Calculated properties

With r2SCAN, we obtain for NbCo2Zn (space group I4/mmm) a density of 8.83 g/cm³, a decomposition energy (negative if stable) of -63 meV per atom, a cohesive energy per atom of 4.52 eV atom⁻¹ and a DOS(EF) of 0.30 per eV per atom.

With phonons alone in r²SCAN, at 300 K, we obtain for ThPd2Si2 (space group I4/mmm) an electron mean free path λ at 300 K (r2SCAN) of 7.8 nm.

Calculations on α-potassium hydrogen difluoride (4 GPa) with PET-OMAD-S (machine-learned potential) yield a second-order elastic constant C44 of 15.84 GPa, a polycrystalline Poisson's ratio ν (Hill average) of 0.336, an aggregate compressional wave velocity VP of 5.219 km s⁻¹, an isotropic aggregate VS of 2.594 km s⁻¹ and a Debye temperature derived from elastic moduli of 378.7 K.

With r2SCAN, we obtain for Ti₂NbCN₂ (space group P3m1) (constrained to the Hf₂NbCN₂ lattice) a calculated energy band gap of 0.00 eV.

With PBEsol, we obtain for NbZr₂TiN₄ (space group P4/mmm) (remark: without LO-TO splitting) a highest-frequency Γ mode without LO–TO splitting of 559 cm⁻¹.

With LDA, we obtain for MgRhSb (space group F4̄3m) a density of 7.20 g/cm³ and a DOS(EF) of 0.56 per eV per atom.

Calculations on Fe₅Sc₃O₁₂ (space group Ia3̄d) with r²SCAN+U yield an E_form of -2.44 eV atom⁻¹.

Calculations on InTiNbN₄ (space group Ima2) with r2SCAN yield a static relative permittivity of 30.0.

With HSE06, we obtain for Zn2SiO4 (space group I-42m) a calculated energy band gap of 4.57 eV. In experiments on Zn2SiO4 (willemite, R-3), the band gap is 5.4 eV.

Calculations on Cu3Au-type ScPt₃ (uniaxially strained by +1.5% along [001]) with PET-MAD-S 1.6 (machine-learned potential) yield a volume of 15.9 Å^3/atom. When unstrained ScPt3 (Pm-3m) is measured, the volume is 15.45 Å³/atom (diffraction).

Calculations on CsTi2OTe2 (space group P4/mmm) with r2SCAN yield a volume of 25.8 Å^3/atom.

Calculations on MoIr (space group P3̄m1) with PBEsol yield an E_form of -0.06 eV atom⁻¹.